Q: What does PBEsol give for TiWN (P3m1)?
A: The volume is 11.9 Å³ per atom.

Q: What does r²SCAN+rVV10 give for AgAuF6 (I4_1/acd)?
A: The volume is 13.2 Å³ per atom.

Task: estimate the PBE result for AgAu2 (Immm) (under biaxial strain of -3% in the (001) plane).
Answer: density of states within about 0.2 eV of the Fermi level 0.277 states/eV per atom and mean Fermi velocity 11.85 10⁵ m/s

Task: estimate the PBEsol, for the best-conducting or the mean polarisation result for LiAuSb (F-43m) (wavelength: 633, thickness: 10).
Answer: energy of the lowest plasmon for the best-conducting or the mean polarisation 2.35 eV

Task: estimate the HSE06 result for Cs3PdH3 (P4/mmm).
Answer: calculated least direct gap 1.99 eV

Task: estimate the PBEsol on HSE06 bands with spin–orbit coupling result for GeO2 (germanium oxide) (I4_1/amd).
Answer: electron mobility at 300 K (mean over directions) 374.3 cm²/(V s), electron mobility at 300 K (in the basal plane) 367.7 cm²/(V s) and electron mobility at 300 K (along c) 387.5 cm²/(V s)

Task: estimate the PBEsol result for rhombohedral aluminium carbide (pressurized to 12 GPa).
Answer: change in volume -6.210 %

Task: estimate the LDA result for half-Heusler TiPdGe (remark: without LO-TO splitting).
Answer: highest zone-center phonon 259 cm⁻¹

Q: What does LDA give for YRh2 (Fd-3m)?
A: The volume is 16.8 Å³ per atom.
Experimentally, it has a volume of 17.56 Å³/atom (diffraction).

Q: What does AM05 give for B2 ZrOs?
A: The volume is 17.0 Å³ per atom.
In the lab, it shows a volume of 17.37 Å³/atom (diffraction).

Q: What does r²SCAN+rVV10, from the optical spectrum give for PdTeI (P42/mmc)?
A: The plasma energy of the free electrons is 4.01 eV.

Q: What does PBEsol give for K4ZnAs2 (R-3m) (+2% biaxial strain in the (0001) plane, other dimensions held)?
A: The lowest optical phonon at the zone centre (negative if imaginary) is 35.28 cm⁻¹.

Task: estimate the r2SCAN result for WRe2Se4 (P-1).
Answer: magnetic moment 0.00 μB per atom

Q: What does r2SCAN give for double perovskite Sr2SmTaO6?
A: The electronic permittivity is 4.09, the lowest optical vibration at Γ is 79 cm⁻¹, the highest vibration at Γ, with the longitudinal shift is 789 cm⁻¹ and the mean frequency of the polar vibrations is 150 cm⁻¹.

Task: estimate the r2SCAN result for TaNiSi (Pnma) (spin-restricted).
Answer: volume 13.2 Å³ per atom

Task: estimate the PET-OMAD-S (machine-learned potential) result for TiNb2N3 (P-6m2).
Answer: lowest optical phonon at the zone centre (negative if imaginary) 155.3 cm⁻¹

Task: estimate the r²SCAN+rVV10 result for Pd5Cl14 (C2/m).
Answer: volume 22.9 Å³ per atom

Task: estimate the r2SCAN result for CuAlCl4 (cuprous aluminum chloride) (I-4).
Answer: volume 25.0 Å³ per atom
When CuAlCl4 (Pna21) is measured, the volume is 25.06 Å³/atom (293 K, diffraction).

Q: What does r2SCAN give for K2PdP2 (Cmcm)?
A: The density is 3.33 g/cm³, the energy above competing phases is 207 meV/atom, the cohesive energy is 2.95 eV/atom and the states at Fermi level is 0.54 per eV per atom.
Experiment gives it a density of 3.142 g/cm³ (K2PdAs2 type, X-ray).

Q: What does r2SCAN give for PdBi2 (I4/mcm)?
A: The density is 11.84 g/cm³, the energy above competing phases is 84 meV/atom, the cohesive energy is 3.02 eV/atom and the states at Fermi level is 0.45 per eV per atom.
Measurements on PdBi2 (froodite, C2/m) find a density of 11.5 g/cm³ (synthetic, measured).

Task: estimate the vdW-DF-cx result for Li2O (Pn-3m).
Answer: calculated smallest direct gap 2.996 eV

Task: estimate the r²SCAN+rVV10 result for Rb3Sn2Br9 (P3m1).
Answer: formation energy -1.35 eV per atom

Q: What does time-dependent LDA give for Re2BeAlSi2 (P4mm)?
A: The main peak of electron energy loss by TDDFT is 22.0 eV.

Task: estimate the PBE+U result for GeV2O4 (I212121).
Answer: volume 11.4 Å³ per atom

Task: estimate the PBE result for Ni3RhBe4 (Im-3m).
Answer: density 6.95 g/cm³, energy above competing phases -10 meV/atom, cohesive energy 4.90 eV/atom and states at Fermi level 0.18 per eV per atom

Task: estimate the PBEsol result for SrPd2Si2 (I4/mmm) (wavelength: 800, thickness: 10).
Answer: least plasma energy over polarisations 5.23 eV, ratio of the second-greatest to the greatest of the three principal plasma energies 0.96, reflectance at 800 nm 69 %, plasmonic quality −ε1/ε2 at 800 nm 0.93, lightness L* 78 and redness a* 0.00

Task: estimate the LDA result for the (110) surface of Ge (Ia-3) (4.9 Å film, hydrogen-capped).
Answer: distance between the film's outermost nuclei other than H 4.639 Å and shortest distance between two atoms other than H 2.391 Å

Task: estimate the r²SCAN with independent particles and HSE06's gap, at long wavelengths result for wurtz-stannite copper zinc silicon sulfide.
Answer: long-wave birefringence by independent particles 0.074 and long-wave refractive index by independent particles 2.49

Q: What does r2SCAN give for Ru2BeO (P3m1) (spin-restricted)?
A: The volume is 10.4 Å³ per atom.

Q: What does HSE06 defect energies in mass-action equilibrium give for Cu2O, doped with 10^18.5 cm⁻³ Li, grown at 750 °C with anion share 1?
A: The log10 of the compensating charge per cm³ is 12.87.

Task: estimate the r2SCAN result for LaMg2Sb2 (P-3m1).
Answer: resistivity at 300 K of a square wire 8 nm wide in r2SCAN 59.4 μΩ cm

Q: What does r2SCAN give for MgHgCd (P4mm)?
A: The spin polarisation of the current, negative for the minority spin is 0.0 %.